Crystal & Space group & Functional & Remark & Net moment [μB per atom] & experiment \\
\hline
CoV$_2$S$_6$ & #12 & DFT-LDA & - & 0.1 & - \\
Ce$_2$CrRhP$_2$O$_2$ & #115 & r²SCAN & - & 0.2 & - \\
Mn$_3$GaC & #221 & GGA-PBEsol & - & 0.8 & saturation moment per atom 0.852 μB (cubic perovskite, ferromagnetic cubic phase) \\
CoPt2Pd & P4/mmm & r²SCAN & - & 0.8 & - \\
KRhO$_3$ & #148 & r²SCAN & - & 0.0 & - \\
NaLaCo$_4$P$_4$ & #123 & r²SCAN & the magnetic order is undecided & 0.2 & - \\
rock-salt PbTe & #225 & r2SCAN+rVV10 & - & 0.0 & - \\
Sc5Pb3 & P63/mcm & SCAN & - & 0.0 & - \\
KCuS2 & Cmcm & r2SCANh & - & 0.0 & - \\
FeSbO$_4$ & #109 & HSE & - & 0.0 & - \\
MgMn2MoO6 & Pna21 & r2SCAN+U & - & 0.0 & - \\
Os$_4$HgSb$_{12}$ & #204 & r²SCAN & - & 0.0 & - \\
Hf$_7$ZrO$_{16}$ & #1 & HSE & - & 0.0 & - \\
Sr3Co2O6 & Ccce & r2SCAN+U & - & 0.0 & Sr3Co2O6 (R-3c): saturation moment per atom 0.4091 μB (powder, in a saturating field, SQUID magnetometry) \\
Y$_4$ZrAg$_5$ & #123 & r²SCAN & - & 0.1 & - \\
Na3AmBi2 & P-3m1 & r2SCAN+rVV10 & - & 0.0 & - \\